Benchmark for normal spinel ZnFe2O4

### Longitudinal speed of sound
| source | value | notes |
|---|---|---|
| expt. | 6.918 km/s | single crystal, Hill average of ultrasonic elastic constants of Watanabe et al. |
| expt. | 7.276 km/s | Hill average of ultrasonic elastic constants of Li et al. |
| r²SCAN+U | 7.32 km/s | calculated |

### C11
| source | value | notes |
|---|---|---|
| expt. | 233.8 GPa | single crystal, 0 K, ultrasound velocity |
| expt. | 250.5 GPa | ultrasonic phase comparison |
| r2SCAN | 249 GPa | calculated |
| r²SCAN+rVV10 | 252 GPa | calculated |
| HSE06 | 259 GPa | calculated |
| r²SCAN0 | 279 GPa | calculated |
| revPBE+D3 | 206 GPa | calculated |
| r²SCAN+U | 255 GPa | calculated |
| PBE | 206 GPa | calculated |
| HSE06+D3 | 265 GPa | calculated |
| BEEF-vdW | 203 GPa | calculated |
| r²SCAN+D3 | 251 GPa | calculated |
| PBE+D3 | 210 GPa | calculated |
| PBE+U | 222 GPa | calculated |
| PBE0 | 261 GPa | calculated |
| RPBE | 194 GPa | calculated |

### Curie-Weiss temperature
| source | value | notes |
|---|---|---|
| expt. | -25 K | roughly, the lowest of crystals that differ in disorder, from the magnetic susceptibility |
| expt. | 100 K | spinel, approximate value, magnetic susceptibility |
| expt. | 120 K | spinel |
| r²SCAN+U | -12 K | calculated |

### Highest zone-center phonon (calculated without LO-TO splitting)
| source | value | notes |
|---|---|---|
| expt. | 647 cm⁻¹ | spinel, 300 K, Raman spectroscopy |
| LDA | 711 cm⁻¹ | calculated |
| PBEsol, harmonic, on the crystal relaxed again in that | 628 cm⁻¹ | calculated |
| revPBE+D3 | 608 cm⁻¹ | calculated |
| PBEsol | 693 cm⁻¹ | calculated |
| RPBE | 578 cm⁻¹ | calculated |
| PBE+D3 | 603 cm⁻¹ | calculated |
| HSE06 | 679 cm⁻¹ | calculated |
| rVV10 | 670 cm⁻¹ | calculated |
| PBE | 590 cm⁻¹ | calculated |
| r²SCAN0 | 706 cm⁻¹ | calculated |
| r2SCAN | 651 cm⁻¹ | calculated |
| vdW-DF2 | 570 cm⁻¹ | calculated |
| PBE0 | 681 cm⁻¹ | calculated |
| BEEF-vdW | 593 cm⁻¹ | calculated |

### Lattice constant a
| source | value | notes |
|---|---|---|
| expt. | 8.44 Å | spinel, 298 K, furnace reacted at 800 C, slightly off stoichiometry, about 5% unreacted oxides, powder X-ray diffraction |
| expt. | 8.434 Å | spinel, powder, quenched from 1200 C, in ZnO/ZnFe2O4 mixture from natural sphalerite, XRD Rietveld |
| BLYP | 8.582 Å | calculated |
| vdW-DF2 | 8.645 Å | calculated |
| BEEF-vdW | 8.547 Å | calculated |
| r²SCAN+U | 8.449 Å | calculated |
| PBEsol | 8.067 Å | calculated |
| PBE | 8.493 Å | calculated |
| r2SCAN | 8.423 Å | calculated |
| r²SCAN+rVV10 | 8.4 Å | calculated |
| revPBE+D3 | 8.466 Å | calculated |
| r²SCAN0 | 8.394 Å | calculated |
| RPBE | 8.59 Å | calculated |
| LAK | 8.512 Å | calculated |
| PBE+D3 | 8.445 Å | calculated |
| r²SCAN+D3 | 8.403 Å | calculated |

### Density
| source | value | notes |
|---|---|---|
| expt. | 5.21 g/cm³ | franklinite |
| PBE | 5.23 g/cm³ | calculated |
| HSE06 | 5.32 g/cm³ | calculated |
| r²SCAN+rVV10 | 5.4 g/cm³ | calculated |
| r2SCAN | 5.36 g/cm³ | calculated |
| r²SCAN+U | 5.31 g/cm³ | calculated |
| HSEsol | 5.46 g/cm³ | calculated |